Calculated properties

BaSr2Ge2N2 (P21/m) by r2SCAN+rVV10, from the Fermi surface -> mean plasma frequency 2.15 eV
VRuSi (F-43m) by PBEsol -> compression modulus 199 GPa
CsCl-type RbI by LDA -> mh* (harmonic average over directions) 0.720 mₑ
Li6AsF3 (Cmcm) by DD-r2SCANH with spin-orbit coupling -> theoretical VBM–CBM gap 3.91 eV
Zr2Br3Cl (P-6m2) by r2SCAN+rVV10 -> mass density 5.27 g/cm³, signed distance to the hull of all other phases (positive above) 7 meV/atom, atomisation energy per atom 4.59 eV/atom
BaB6 (Pm-3m) by r2SCAN -> plasmonic FOM (−Re ε/Im ε) at 800 nm 0.00, reflectance at 800 nm 29 %, luminous transmittance in daylight (10 nm film) 55 %, reflectance contrast between polarisations at 800 nm 0 points
MgZnO2 (R3m), +0.75% biaxial strain in the (0001) plane by PBEsol -> softest optical mode frequency at q = 0 (negative if unstable) 117.5 cm^-1
YZn3C (Cmcm) by r2SCAN -> atomic volume 15.6 Å^3/atom
Mn2Ge5O12 (P-1) by r2SCAN+U+rVV10 -> maximum local moment m_max 4.21 Bohr magnetons, net magnetization 0.00 T, energy change from FM to the most stable non-FM ordering -1 meV per magnetic atom
Ca2GaSn (Amm2) by PBEsol with the coupling to phonons -> Sommerfeld coefficient 3.50 mJ/(mol K²)
SiS2-type BeCl2 by rVV10 -> mh* (harmonic average over directions) 2.748 mₑ
SrGaSiH (P3m1), +1.2% biaxial strain in the (0001) plane by PBEsol -> atomic volume 18.3 Å^3/atom [measured: unstrained SrGaSiH (P3m1): volume = 19.00 Å³/atom (diffraction)]
Ni3InH (P63/mmc) by PBE -> net magnetization 0.00 μ_B/atom
CaAu (Pm-3m) by PBE -> mass density 8.15 g/cm³, signed distance to the hull of all other phases (positive above) 30 meV/atom, atomisation energy per atom 3.26 eV/atom, N(EF) 0.73 per eV per atom
alpha-Ca, at 6 GPa by WC -> average vF 2.676 10⁵ m/s
YAlSi (I41md) by r2SCAN -> mass density 3.93 g/cm³, signed distance to the hull of all other phases (positive above) -11 meV/atom, atomisation energy per atom 4.80 eV/atom, N(EF) 0.07 per eV per atom
PdGeS (P213) by r2SCAN+rVV10 -> net magnetization 0.00 μ_B/atom
K3SbS3 (R3c) by HSE06 -> theoretical VBM–CBM gap 3.43 eV
CsLiPbO3 (P21/m) by HSE06 -> theoretical VBM–CBM gap 2.78 eV
IrSbTe (P213) by r2SCAN -> mass density 10.94 g/cm³, signed distance to the hull of all other phases (positive above) -89 meV/atom, atomisation energy per atom 4.46 eV/atom [measured: density = 11.2 g/cm³ (pyrite type, 298 K, ordered, X-ray density)]
AgFeCl6 (P21/m) by r2SCAN+U+rVV10 -> mass density 3.41 g/cm³, signed distance to the hull of all other phases (positive above) 112 meV/atom
Eu2GdO2Cl3 (C2/m) by PBE -> net magnetization 0.88 μ_B/atom
KNaMgO2 (C2/c) by r2SCAN -> net magnetization 0.00 μ_B/atom
Cs4UO5 (I4) by r2SCAN+rVV10 -> formation energy from the elements -2.42 eV/atom
LuAlSn (Cmcm) by a learned potential, on a structure that the potential relaxed and DFT didn't -> V_MLIP (MLIP-relaxed geometry, not DFT-relaxed) 22.32 Å^3/atom, MLFF formation energy E_form of the MLFF-optimised structure without DFT re-optimisation -0.480 eV/atom, MLIP energy above competing phases (MLIP-relaxed structure, no DFT relaxation) 68 meV/atom
CuMn4Cr3F20 (P-1) by r2SCAN+U -> mass density 3.83 g/cm³, signed distance to the hull of all other phases (positive above) 31 meV/atom
TlTaF6 (R-3) by r2SCAN -> mass density 6.37 g/cm³, signed distance to the hull of all other phases (positive above) -50 meV/atom, atomisation energy per atom 5.12 eV/atom
Hg2UO4 (P2/m) by r2SCAN+D4 -> electron density-of-states effective mass 4.92 mₑ, closest approach in energy of the next band to the lowest conduction band in the vicinity of the CBM 0.08 eV, lightest principal electron mass 4.55 mₑ, largest principal value of the conduction-band effective mass tensor 10.93 mₑ, interband spacing to the next-higher band at the electron band edge 0.21 eV, hole density-of-states effective mass 3.17 mₑ
Li2CaSi (P63/mmc) by r2SCAN -> net magnetization 0.00 μ_B/atom
Gd4CBi2 (I4/mmm) by r2SCAN -> compression modulus 61 GPa
K5CuSe3 (P-62m), on the lattice of K5NaSe3 by LDA -> theoretical minimum direct band gap 0.514 eV
NbMnGe (P-62m) by r2SCAN -> √⟨v_F²⟩ 2.31 10⁵ m/s, difference in squared plasma frequency (majority spin minus minority spin) 0.0 eV²